DFT results

When tetragonal Ba1 Cl4 Cr1 (space group I41md) is calculated with PBE, the mean atomic volume is 32.3 A^3/atom.

When α-LiAlO2 (space group R-3m) (-0.8% biaxial strain in the (11-20) plane) is calculated with PBE, the calculated VBM–CBM gap is 6.55 eV.

We ran r2SCAN on trigonal Cs2 H6 Li1 Mn1 (space group P-3m1) (remark: the magnetic order is undecided) and found that its net spin moment is 0.00 μ_B/atom.

When cubic CoZrF6 (space group Fm-3m) is calculated with r2SCAN, the mean atomic volume is 16.4 A^3/atom. Experimentally, it has a volume of 15.93 Å³/atom (diffraction).

We ran r2SCAN0 on monoclinic Ge1 In1 O7 Sc1 Si1 (space group C2) (C2 order with 100% unlike pairs) and found that its calculated VBM–CBM gap is 6.29 eV.

We ran LDA on orthorhombic C1 N3 Ta4 (space group Cmmm) and found that its calculated VBM–CBM gap is 0.00 eV.

When zinc-blende CdS (space group F-43m) (at 4 GPa) is calculated with LDA, the calculated smallest direct gap is 0.981 eV. Experiment gives CdS (zincblende, F-43m) at ambient pressure a band gap of 2.4 eV (300 K, direct).

When cubic Ge1 Li1 Tl1 (space group F-43m) is calculated with LDA, the lowest Γ-point phonon frequency excluding acoustic modes (imaginary reported as negative) is 153.3 cm^-1.

We ran r2SCAN on rhombohedral Ag1 Cs1 S4 Sc2 (space group R3m) and found that its calculated smallest direct gap is 2.07 eV.

We ran r2SCAN+U on hexagonal Fe2 O4 Pb1 (space group P63) and found that its mean atomic volume is 17.1 A^3/atom.

We ran HSE06 on monoclinic Al1 Au1 Br2 Cl2 (space group Cm) and found that its calculated smallest direct gap is 2.542 eV.

When Cs3Co2O5 (space group Pm) is calculated with r2SCAN+U, the mass density is 4.80 g/cm^3.

When LuTiO3 (space group Pnma) is calculated with r2SCAN+rVV10, the net spin moment is 0.20 μ_B/atom.

We ran r2SCAN on orthorhombic Cs1 Cu1 Se1 (space group Cmcm) and found that its mean atomic volume is 34.7 A^3/atom.

We ran r2SCAN+rVV10, averaged at 300 K on monoclinic Al2 S2 Se1 (space group Cc) and found that its ⟨mh*⟩ is 1.34 m_0.

When the (0001) face of hexagonal NbSi2 (10.9 Å film) is calculated with revPBE (remark: doubtful: it includes the strain energy of another functional's geometry), the E_surf is 2.13 J m-2.